At the r2SCAN+rVV10 level, P63/mmc Ru(10-11) on P63/mmc V2AlC(0001) shows a work of separation per unit area of 6.40 J m-2, a shortest nearest-neighbour distance across the interface of 2.35 Å and a CPD of 0.181 eV.
According to r2SCAN meta-GGA, Sc6InSn [P4/mmm] has a saturation magnetic polarisation Js of 0.29 T and a spin polarization at EF of 65 %.
According to HSE06 hybrid DFT, orthorhombic yttrium indium oxide ((010) plane strained biaxially by -0.8%) has a calculated band gap Eg of 4.3 eV. Experiment gives unstrained YInO3 (P63cm) a band gap of 3.8 eV (powder, diffuse reflectance edge).
At the r2SCAN meta-GGA level, Sr2Ir4Sn3Bi [P-4m2] shows a mean atomic volume of 23 Å3/atom.
At the HSE06 hybrid DFT level, Hg2ZnS3 [Cmc21] shows a calculated smallest direct band-gap energy Eg,dir of 1.29 eV and a calculated band gap with SOC of 1.28 eV.
According to r2SCAN meta-GGA, MoIr2Zn [P4/mmm] has a nearest-neighbour Ir–Zn distance of 2.66 Å and a nearest-neighbour Mo–Ir distance of 2.70 Å.
At the r2SCAN+rVV10 level, Ta2Se9 [P-1] shows an occupation n_5d per Ta atom of 4.0, an occupation n_4p per Se atom of 4.2 and a centroid of the occupied Se 4p PDOS (E_VBM = 0) of -3.65 eV.
According to r2SCAN meta-GGA, ScAu2In [Fm-3m] has a Sc-3d N(EF) per eV per Sc atom of 0.85, an Au-5d N(EF) per eV per Au atom of 0.088, an In-5s N(EF) per eV per In atom of 0.039 and an In-5p N(EF) per eV per In atom of 0.42.
According to r2SCAN+D3(BJ), AgCdGaTe3(010) [Cm] (t_film = 6.7 Å) has a surface ionization potential (IP) of 5.3 eV.
At the r2SCAN meta-GGA level, the (100) surface of Nb4FeSi [P4/mcc] (ending in half a plane of Si over Nb) shows an atom-projected moment m of the Fe atoms closest to the surface of 1.55 μB.
At the r2SCAN+U level, BiMnVO5 [P-1] shows a maximum local magnetic moment of 4.16 μB, a saturation magnetic polarisation Js of 0.00 T and an E(lowest non-FM order) − E(FM) of -1 meV per magnetic atom.
According to PET-OMat-S (machine-learned potential), CoAuInSb [Pm] (ordered Pm structure with 50% unlike-atom pairs) has an energy relative to the ordered Pmn21 structure of -10.07 meV per atom.